First-principles data

Calculations on TiMo3 (space group Immm) with DFT (r2SCAN) yield a mean atomic volume of 15.6 A^3/atom.

With DFT (r2SCAN), we obtain for ordered Ga$_{0.5}$Al$_{0.5}$As$_{0.5}$Sb$_{0.5}$ (space group Pmc2$_1$) a mean atomic volume of 25.9 A^3/atom.

Calculations on Ce4Si3 (space group I-43d) with r2SCAN+rVV10 yield a mean atomic volume of 26.5 A^3/atom.

Calculations on Na$_2$LiTlF$_6$ (space group P2$_1$/c) with DFT (r2SCAN) yield a mean atomic volume of 12.5 A^3/atom.

With PET-OMAD-S (machine-learned potential), we obtain for In$_3$P$_2$As (space group C2/m) a mean atomic volume of 26.5 A^3/atom.

Calculations on MgAg$_4$Au$_2$ (space group P1) with DFT (r2SCAN) yield a mean atomic volume of 17.4 A^3/atom.

Calculations on Hg$_7$S$_2$Se$_2$Te$_3$ (space group R3m) with DFT (r2SCAN) yield a mean atomic volume of 31.0 A^3/atom.

With r2SCAN+rVV10, we obtain for defect chalcopyrite ZnGa$_2$Te$_4$ a mean atomic volume of 30.1 A^3/atom.

Calculations on CaCuCmO$_3$Cl (space group P4/nmm) with r2SCAN+U yield a mean atomic volume of 14.7 A^3/atom.

With DFT (r2SCAN), we obtain for Pt$_2$NiGe (space group Fmmm) a mean atomic volume of 13.9 A^3/atom.

Calculations on GdSi (space group Pnma) with DFT (r2SCAN) yield a mean atomic volume of 22.3 A^3/atom. When it is measured, the volume is 22.12 Å³/atom (diffraction).

Calculations on Ca$_{11}$As$_4$Se$_5$ (space group P-1) with DFT (r2SCAN) yield a mean atomic volume of 29.7 A^3/atom.

Calculations on NaAg2EuF8 (space group I422) with DFT (r2SCAN) yield a mean atomic volume of 13.8 A^3/atom.

Calculations on PdSeO$_3$ (space group Pnma) with DFT (r2SCAN) yield a mean atomic volume of 13.9 A^3/atom. Experiment gives PdSeO3 (P21/m) a volume of 15.14 Å³/atom (193 K, diffraction).

With MACE-MPA-0 (machine-learned potential), we obtain for ordered Lu$_2$Zr$_{0.5}$Ti$_{1.5}$O$_7$ (space group R-3m) a mean atomic volume of 11.9 A^3/atom.

With DFT-LDA, we obtain for CaBiSe$_3$ (space group C2/m) a mean atomic volume of 30.1 A^3/atom.

With DFT (r2SCAN), we obtain for ordered Sc$_{0.8}$Ga$_{0.2}$N (space group I4/m) a mean atomic volume of 11.0 A^3/atom.

Calculations on Ga$_7$N$_6$Sb (space group R3m) with DFT (r2SCAN) yield a mean atomic volume of 13.8 A^3/atom.

With DFT (r2SCAN), we obtain for Cu7AgP16 (space group P1) a mean atomic volume of 16.3 A^3/atom.

Calculations on ordered LiHf$_{0.5}$Zr$_{0.5}$ON (space group P4/mmm) with DFT (r2SCAN) yield a mean atomic volume of 10.4 A^3/atom.

Calculations on NiCo$_3$Se$_4$ (space group P-43m) with DFT (r2SCAN) yield a mean atomic volume of 19.8 A^3/atom.

Calculations on SbGaO2Se (space group P4mm) (+0.75% biaxial strain in the (001) plane) with MS2 (remark: doubtful: the pseudopotential, basis or grid may have caused an error) yield a mean atomic volume of 16.4 A^3/atom.

Calculations on Y$_5$Mo$_2$C$_7$ (space group Cmmm) with DFT (r2SCAN) yield a mean atomic volume of 14.6 A^3/atom.

With DFT (PBEsol), we obtain for rock-salt EuTe (space group Fm-3m) a mean atomic volume of 32.4 A^3/atom. In experiments on EuTe (Fm-3m), the volume is 35.68 Å³/atom (diffraction).

Calculations on LuSn$_3$ (space group Cmcm) with DFT (r2SCAN) yield a mean atomic volume of 25.8 A^3/atom.

With DFT (PBEsol), we obtain for Cs2ThI6 (space group P-3m1) a mean atomic volume of 46.1 A^3/atom.

Calculations on SrTa3Au (space group I4mm) with DFT (r2SCAN) yield a mean atomic volume of 23.1 A^3/atom.

With SevenNet-0 (machine-learned potential), we obtain for Ba$_2$TaNO$_3$ (space group Cmcm) a mean atomic volume of 16.8 A^3/atom.

With DFT (r2SCAN), we obtain for Ca$_2$HgSn (space group Fm-3m) a mean atomic volume of 27.9 A^3/atom.

Calculations on Fr$_2$ZnF$_5$ (space group P4/mmm) (uniaxial strain ε = +2% along [110]) with DFT (r2SCAN) yield a mean atomic volume of 22.9 A^3/atom.

Calculations on CaIrAsO$_6$ (space group P-31c) with DFT (r2SCAN) yield a mean atomic volume of 12.2 A^3/atom.

Calculations on CuAg4Ga4 (space group I4/mmm) with DFT (r2SCAN) yield a mean atomic volume of 16.3 A^3/atom.